Calculated properties

When V3Si (Pm-3n) is measured, the volume is 13.30 Å³/atom (diffraction). revTPSS gives A15 trivanadium silicide in Pm3̄n, #223 a volume of 12.7 Å³ per atom. PBEsol + spin-orbit coupling predicts that cubic CaPtSi in P2₁3, #198 has a plasma energy of 2.7 eV, a root mean square Fermi speed of 0.55 ×10⁶ m/s, a states of both spins at Fermi level of 0.19 per eV per atom, an electron phonon coupling lambda of 0.22, a transport electron phonon coupling of 0.21 and a phonon energy below which half of the transport coupling lies of 12 meV. r2SCAN+rVV10 predicts that Hg2BrCl in I4mm has a field gradient Vzz (Br) of 24.7 ×10²¹ V/m², a field gradient's asymmetry (Br) of 0.00, a quadrupole coupling size (Br) of 185 MHz, a highest NQR line (Br) of 92.3 MHz, a field gradient Vzz (Cl) of 12.7 ×10²¹ V/m² and a field gradient's asymmetry (Cl) of 0.00. In the lab, HfO2 (phase not stated) shows a band gap of 5.65 eV (indirect). hybrid DFT (HSE06) gives orthorhombic hafnium oxide in Pbcn, #60 (spin-paired calculation) a calculated band gap of 6.40 eV. hybrid DFT (HSE06) gives C12H12CoN4O4 in C2/c a calculated least direct gap of 3.73 eV. DFT (r2SCAN) predicts that rhombohedral IrAlSi₆ in R3̄, #148 has a volume of 16.2 Å³ per atom. DFT (r2SCAN) gives Tl4P2O7 in C2/c an electrons per atom (filled shells, O 2p) of 5.0 and a band centre from the valence band top (filled shells, O 2p) of -2.87 eV. HSE06 + spin-orbit coupling predicts that tetragonal Ca₅Sb₃F in I4/mcm, #140 has a undoped carriers of each sign (600 K) of 1.7e+16 per cm³ and a undoped carriers of each sign (900 K) of 4.8e+17 per cm³. r2SCAN+rVV10 predicts that trigonal RbPbSbBr₆ in P312, #149 has a field gradient Vzz (Sb) of -0.069 ×10²¹ V/m², a field gradient's asymmetry (Sb) of 0.00, a quadrupole coupling size (Sb) of 0.906 MHz, a highest NQR line (Sb) of 0.272 MHz, a field gradient Vzz (Br) of 19.5 ×10²¹ V/m² and a field gradient's asymmetry (Br) of 0.85. r2SCAN+rVV10 shifted to the HSE06 gap gives orthorhombic BaSnS₃ in Cmcm, #63 a refractive index at 589 nm (along a) of 2.96, a refractive index at 589 nm (along b) of 2.83 and a refractive index at 589 nm (along c) of 2.95. DFT (r2SCAN) gives tetragonal VWFe in P4/nmm, #129 a colour CIELAB (L*) of 80, a colour CIELAB (a*) of 0.00, a colour CIELAB (b*) of -3 and a colour CIELAB (C*) of 3. DFT (r2SCAN) gives the (111) surface of Li2Cu4S3 in C2/m a surface energy of 0.44 J/m². As measured, SnSe2 (P-3m1) has a formation enthalpy of -124.7 kJ/mol, or -0.4308 eV/atom (298 K). r2SCAN+rVV10 predicts that orthorhombic tin diselenide in Ibam, #72 has an energy of formation of -0.33 eV per atom. DFT (r2SCAN) predicts that Li4Ba3As4 in Immm has a mean on site force constant (Li) of 33 N/m, a mean on site force constant (Ba) of 72 N/m and a mean on site force constant (As) of 77 N/m. DFT (r2SCAN) gives tetragonal PdPt₂Cu₉ in P4/mmm, #123 a volume of 12.5 Å³ per atom. r2SCAN+rVV10 gives alpha-lithium boron nitride (remark: with most of the surface rearranged) an elongation of the equilibrium shape of 1, a flatness of the equilibrium shape of 1.474, a share of the equilibrium shape on its main form of face of 64 %, a mean surface energy of the equilibrium shape of 0.95 J/m², a formation energy of a 5 nm particle of -0.903 eV per atom and a sphericity of the equilibrium shape of 0.88.